formula	symmetry	case	functional	remark	result	measured
MgTaNi2	P4/mmm	Nb on the Ta site, 1 in every 8 substituted	HSE12	-	density of electronic states g(E) within roughly 0.4 eV on either side of the Fermi level 0.301 states/eV per atom	-
Co5Ni2Ga	Amm2	Si on the Ga site, 1 in every 4 substituted	r2SCAN+rVV10	-	density of electronic states g(E) within roughly 0.4 eV on either side of the Fermi level 0.777 states/eV per atom; spin polarization near EF -59.21 %; net magnetic moment of the simulation cell (spin only) 38.53 Bohr magnetons; largest atomic spin magnetic moment 1.982 Bohr magnetons	-
TiIrAl2	Cmmm	-	r2SCAN	-	density of electronic states g(E) within roughly 0.4 eV on either side of the Fermi level 0.591 states/eV per atom; maximum zone-centre vibrational frequency of the computational cell 389.6 cm^-1	-
Cu2SnTe3	P21/m	-	LDA	-	density of electronic states g(E) within roughly 0.4 eV on either side of the Fermi level 0.493 states/eV per atom	-
MnAl	P4/mmm	spins up-up-down	HSEsol	-	density of electronic states g(E) within roughly 0.4 eV on either side of the Fermi level 0.369 states/eV per atom; spin polarization near EF -1.02 %; largest atomic spin magnetic moment 3.591 Bohr magnetons	MnAl (τ, P4/mmm): ordered moment 1.94 μB (for Mn)
Sr2CuFeO3Se	P4/nmm	-	PBEsol+SOC	-	density of electronic states g(E) within roughly 0.4 eV on either side of the Fermi level 0.396 states/eV per atom; largest atomic spin magnetic moment 3.502 Bohr magnetons; maximum on-site orbital magnetic moment (absolute value) 0.068 Bohr magnetons	ordered moment 4.07 μB (for Fe, 1.5 K, neutron powder diffraction)
Ti2STe3	Pm	Bi substituting for Te (site 2 of 3), 1 in 12	rVV10	-	density of electronic states g(E) within roughly 0.4 eV on either side of the Fermi level 0.566 states/eV per atom	-
YRhAuAg	Pmmm	-	r2SCAN+SOC	doubtful	density of electronic states g(E) within roughly 0.4 eV on either side of the Fermi level 0.193 states/eV per atom	-
Sr2NiH5	I4mm	neutral Sr vacancy, 32-atom cell	M11-L	doubtful: a missing or small moment may come from starting with too little spin, or none	density of electronic states g(E) within roughly 0.4 eV on either side of the Fermi level 0.246 states/eV per atom	-
Pd5In6	C2/m	-	r2SCAN	-	density of electronic states g(E) within roughly 0.4 eV on either side of the Fermi level 0.326 states/eV per atom	-
Hf3ZrGe4Sb4	I4mm	at 3 GPa	r2SCAN	-	density of electronic states g(E) within roughly 0.4 eV on either side of the Fermi level 0.312 states/eV per atom	-
D03 Fe3Ga	-	Zn on the Ga site, 1 in every 8 substituted	LDA	-	density of electronic states g(E) within roughly 0.4 eV on either side of the Fermi level 1.067 states/eV per atom; spin polarization near EF -29.67 %; net magnetic moment of the simulation cell (spin only) 48.59 Bohr magnetons; largest atomic spin magnetic moment 2.348 Bohr magnetons	-
ordered Sn0.2Ge0.8	I41/a	-	r2SCAN	-	density of electronic states g(E) within roughly 0.4 eV on either side of the Fermi level 0.028 states/eV per atom	-
Pd9Ag2Sn	P4/mmm	Cd on the Sn site, 1 in every 4 substituted	PBEsol	-	density of electronic states g(E) within roughly 0.4 eV on either side of the Fermi level 0.866 states/eV per atom	-
Sc2RhGa8	P4/mmm	-	r2SCAN+D3(BJ)-ATM	-	density of electronic states g(E) within roughly 0.4 eV on either side of the Fermi level 0.300 states/eV per atom	-
Ca3Al2Si2	C2/m	-	HSE06	-	density of electronic states g(E) within roughly 0.4 eV on either side of the Fermi level 0.236 states/eV per atom	-
Mg4Pd2Sn5	P2/m	Sb on the Sn site (site 2 of 3), 1 in every 15 substituted	HSE06	doubtful: the cells may differ in a second way, such as a distortion that only some of them made, so their differences needn't come from the stated change	density of electronic states g(E) within roughly 0.4 eV on either side of the Fermi level 0.336 states/eV per atom	-
Hf2PdNi3Al2	P-4m2	Mn on the Ni site (site 2 of 3), 1 in every 12 substituted	HSE06	-	density of electronic states g(E) within roughly 0.4 eV on either side of the Fermi level 0.433 states/eV per atom	-
BaGaP2O8	P-3	-	HSE06	-	density of electronic states g(E) within roughly 0.4 eV on either side of the Fermi level 0.492 states/eV per atom	-
Ti6InBi	Amm2	-	vdW-DF-cx	-	density of electronic states g(E) within roughly 0.4 eV on either side of the Fermi level 1.311 states/eV per atom	-
Sc2Ge3Te6	Cm	Se substituting for Te (site 3 of 6), 1 in 18	r2SCAN+rVV10	-	density of electronic states g(E) within roughly 0.4 eV on either side of the Fermi level 0.200 states/eV per atom	-
Zr2PtPdCu2In2	P-4m2	neutral In-on-Pd antisite defect, 32 atoms per supercell	optB88-vdW	-	density of electronic states g(E) within roughly 0.4 eV on either side of the Fermi level 0.319 states/eV per atom	-
ScPtIn2	Cmcm	Ag on the In site, 1 in every 16 substituted	HSE06	-	density of electronic states g(E) within roughly 0.4 eV on either side of the Fermi level 0.296 states/eV per atom	-
Ni6TiSi2Ge2	Amm2	-	PBEsol	-	density of electronic states g(E) within roughly 0.4 eV on either side of the Fermi level 0.570 states/eV per atom; mixing enthalpy with respect to P-6m2 Ni6TiGe4 and P-6m2 Ni6TiSi4 -12.02 meV/atom	-